Computed values

formula & space group & case & functional & remark & result & experimental value \\
\hline
InFeAg$_{2}$O$_{4}$ & P$\bar{3}$m1, no. 164 & - & r2SCAN+U & - & elastic constant (C11) 195 GPa; elastic constant (C12) 81.0 GPa; elastic constant (C13) 90.3 GPa; elastic constant (C33) 360 GPa; elastic constant (C44) 10.2 GPa; elastic constant (C14) 0.4 GPa & - \\
C$_{20}$H$_{16}$Br$_{2}$ & P$\bar{1}$, no. 2 & - & r2SCAN+rVV10 & - & volume 10.2 Å³/atom & volume = 10.60 Å³/atom (133 K, diffraction) \\
WTa$_{2}$O$_{6}$ & P4$_{2}$/mnm, no. 136 & - & r2SCAN+U & - & gap slope with pressure 4.1 meV/GPa; computed gap slope with log volume -0.97 eV; computed least direct gap slope with log volume -1.89 eV; log moment slope with log volume 0.70; hydrostatic bulk modulus 238 GPa & - \\
ScWO4 & Cmmm & at 600 K & r2SCAN+U & - & cubic forces at classical thermal displacements percent of harmonic 21; four phonon percent of heat carrying phonons scattering 10; tunnelling percent of conductivity 6 & - \\
Sr4SbAsO & I4mm & N on O's site & r2SCAN+rVV10 with HSE06 band edges & further charges may be stable & zero phonon line (electron capture at charge 0) 1.43 eV; relaxation energy (electron capture at charge 0) 0.29 eV; mean phonon energy (electron capture at charge 0) 23 meV; lower bound on the Huang Rhys factor (electron capture at charge 0) 12.9; classical barrier to nonradiative capture (electron capture at charge 0) 1.12 eV; emission peak if radiative (electron capture at charge 0) 1.14 eV & - \\
GaAgBaF$_{6}$ & P312, no. 149 & p-type transport & r2SCAN + spin-orbit coupling & The holes are so heavy that they may hop rather than move in bands, which the calculation assumes & highest power factor over relaxation time (300 K) 2.2 ×10¹⁰ W/(m K² s); highest power factor over relaxation time (600 K) 1.7 ×10¹⁰ W/(m K² s); highest power factor over relaxation time (900 K) 1.3 ×10¹⁰ W/(m K² s) & - \\
Rh$_{6}$La$_{2}$B (110) surface & Fm$\bar{3}$m, no. 225 & 4 Rh termination above La$_{2}$Rh$_{2}$B & r²SCAN & - & work function 4.08 eV & - \\
AlCuGeS$_{4}$ & I$\bar{4}$, no. 82 & - & r²SCAN & - & energy above hull 0.0 meV/atom; cohesive energy 4.04 eV/atom; density 3.39 g/cm³ & AlCuGeS4 (tetragonal): density = 3.35 g/cm³ (directly measured) \\
In$_{21}$Pd$_{10}$Pr$_{4}$ & C2/m, no. 12 & - & r²SCAN & - & permittivity at 633 nm (ε1) -4.2; permittivity at 633 nm (ε2) 24 & - \\
PdZn3Al12 & P4/mmm & - & r²SCAN & - & width of hyperbolic range 0.00 eV; mean interband ε2 from 800 to 2500 nm 70 & - \\
MgAgCaF$_{6}$ & P4$_{2}$nm, no. 102 & - & r2SCAN shifted to the HSE06 gap & - & computed onset above band gap 0.00 eV; onset of direct absorption at 10 per μm 3.24 eV; direct absorption at 589 nm 0.00 per μm; efficiency of an ideal solar cell 0.5 μm thick by direct absorption 3.4 % & - \\
SnScBa$_{2}$O$_{6}$ & Fm$\bar{3}$m, no. 225 & - & HSE06 & - & computed gap of one spin 6.55 eV & - \\
Ga$_{2}$Cu$_{2}$LaMg (11$\bar{2}$0) surface & P$\bar{3}$m1, no. 164 & 8.5 Å film & PBEsol & - & surface energy 1.25 J/m2 & - \\
cubic Dy$_{2}$O$_{3}$(110) with a fcc Al(100) overlayer & - & - & r2SCAN+rVV10 & this method failed a lab check: work of separation & work of separation 1.27 J/m² & - \\
W$_{2}$ZrS$_{4}$Se$_{2}$ & P$\bar{3}$m1, no. 164 & - & HSE06 & doubtful: it includes the strain energy of another functional's geometry & formation energy -0.75 eV/atom & - \\
Ga$_{2}$Pt$_{9}$Sc & P4/mmm, no. 123 & - & r²SCAN & - & resistivity times mean free path along worst axis 16.2 ×10⁻¹⁶ Ω m² & - \\
BiAg$_{5}$Y$_{6}$ & Immm, no. 71 & - & r²SCAN & - & electrons per atom (filled shells, Bi 6p) 3.8; band centre from the Fermi level (filled shells, Bi 6p) -3.22 eV & - \\
NiGeS3 & C2/m & holes & r2SCAN + spin-orbit coupling & The undoped crystal's own electrons and holes change the coefficient by 10 μV/K or more up to 10¹⁹ per cm³ at 900 K, and the second set's often at heavier doping and lower temperature too. Those values, of which some even have their sign reversed, hang on the gap, and on giving electrons and holes the same relaxation time. r2SCAN usually makes a gap too narrow & Seebeck coefficient at 300 K (doping 1e+18 per cm³) 650 μV/K; Seebeck coefficient at 300 K (doping 1e+19 per cm³) 453 μV/K; Seebeck coefficient at 300 K (doping 1e+20 per cm³) 263 μV/K; Seebeck coefficient at 300 K (doping 1e+21 per cm³) 118 μV/K & - \\
SnCo$_{2}$Ca$_{2}$Si & P2$_{1}$/m, no. 11 & 2 + 2 superlattice & MACE-MPA-0 (machine-learned potential) & - & volume 20.3 Å³/atom & - \\
Zn$_{2}$CuPt & P4/mmm, no. 123 & - & r²SCAN & - & interband ε2 (3 eV) 11; interband ε2 (5 eV) 7.4 & - \\
Mg(Ti$_{0.75}$Cr$_{0.25}$)$_{2}$O$_{4}$ & P1, no. 1 & random solid solution & HSE06 & - & computed band gap 2.15 eV & - \\
NbS$_{2}$Cl$_{2}$ & C2/m, no. 12 & - & revPBE+D3 & - & lattice constant a 6.166 Å; lattice constant b 11.055 Å; lattice constant c 6.454 Å; cell angle β 111.07 degrees & a = 6.278, b = 11.091, c = 6.693 Å (crystal structure determination, on the paper's own axes) \\
WMnAl & I4mm & - & r²SCAN & With all its spins parallel, the crystal lies 54 meV per spin above this order in r2SCAN, which is far more than in the model. So its spins don't follow the model, and none of these values can be relied on & mean spins within spheres (Mn) 0.61 μB & - \\
C$_{2}$H$_{5}$N$_{5}$ & P3$_{1}$, no. 144 & - & r2SCAN+rVV10 & - & energy above hull 206 meV/atom; cohesive energy 4.29 eV/atom; density 1.62 g/cm³ & - \\